Fe2CoCu2Al4 [I4/mmm] / r²SCAN / formation energy -0.26 eV/atom
TaNbN2 [P-6], O substituting for N, 1 in 18 / PBE (remark: doubtful: it includes the strain energy of another functional's geometry) / substitution energy -0.75 eV
beta-germanium nitride [P6_3/m] / r²SCAN / density 5.27 g/cm³ / energy above competing phases -155 meV/atom / cohesive energy 4.56 eV/atom [lab value: Ge3N4 (rhombohedral, R-3): density = 5.25 g/cm³ (pycnometry)]
HfPtSSe3 [Cm], sheet, 2 layers / PBE+D3(BJ) / cleavage energy 0.51 J/m2
tin(II) bromide [Pnma] / optB86b-vdW / formation energy -0.80 eV/atom [lab value: formation enthalpy = -63.6 kcal/mol, or -0.919 eV/atom (single crystal, 298 K)]
wurtzite GeC [P63mc], +1% biaxial strain in the (0001) plane / GW (G0W0 from PBE) / computed smallest direct gap 3.526 eV
Fe2OBr4 [P1] / PBE / computed band gap 0.72 eV
Tl2(C3H6)(B12H12) [R3] / HSE06 / computed band gap 5.61 eV
Na2VF4 [Cmmm] / r²SCAN / density 2.95 g/cm³ / energy above competing phases 29 meV/atom / cohesive energy 4.46 eV/atom
Li2BeAlH6 [P-3] / r²SCAN / computed least direct gap 2.21 eV
2H-copper gallium oxide / HSE06 / computed band gap 2.46 eV [lab value: CuGaO2 (delafossite): optical gap = 3.6 eV (direct absorption edge)]
Li4VI6F [Cm] / a test of r²SCAN+U+rVV10's magnetic order (no splitting calculated) / mean altermagnetic splitting in HSE06 0.000 eV
Li6MgF8 [Fm-3m] / r²SCAN / density 2.70 g/cm³ / energy above competing phases 42 meV/atom / cohesive energy 4.48 eV/atom
Na2LiNdBi2 [P3m1] / PET-OMat, Reuss's bound at 300 K (on a structure that the potential relaxed and DFT didn't) / Reuss bulk modulus at 300 K by a learned potential 22 GPa
Cu2BeSiSe4 [I-42m] / r²SCAN / volume 19.7 Å³/atom
Ti2NbCN2 [I4mm] / PBE / density of states within about 0.2 eV of the Fermi level 0.328 states/eV per atom
MgAl2O4 spinel [Fd-3m] / PBEsol / shear modulus (Hill average) 98.10 GPa / Young's modulus (Hill average) 251.2 GPa / elastic constant C11 265.8 GPa / elastic constant C12 152.7 GPa / elastic constant C44 141.9 GPa [lab value: shear modulus = 107.8 GPa (293 K, resonant sphere technique), Young's modulus = 240 GPa (spinel, ceramic, sintered, about 5% porosity), C11 = 279 GPa (cubic, single crystal), C12 = 153 GPa (spinel, single crystal, 298 K), C44 = 156.5 GPa (spinel, single crystal)]
Li3BaMg [C2] / r²SCAN / magnetic moment 0.10 μB/atom
Li2GeN2 [I4/mmm] / optB86b-vdW / volume 14.5 Å³/atom
K2MgSe2 [Ibam] / r²SCAN+rVV10 (remark: without LO-TO splitting) / highest zone-center phonon 349 cm-1
Cs3BiF6 [Fm-3m] / r²SCAN / density 4.66 g/cm³ / energy above competing phases 50 meV/atom / cohesive energy 3.75 eV/atom
ordered CsBr2.25Cl0.75 [Pm] / an optimally tuned hybrid with spin-orbit coupling / computed band gap 4.82 eV
Ba3InSb3 [C2/m] / BEEF-vdW / formation energy -0.89 eV/atom
Li2BAsO4 [Cc] / r²SCAN / density 2.42 g/cm³ / cohesive energy 5.06 eV/atom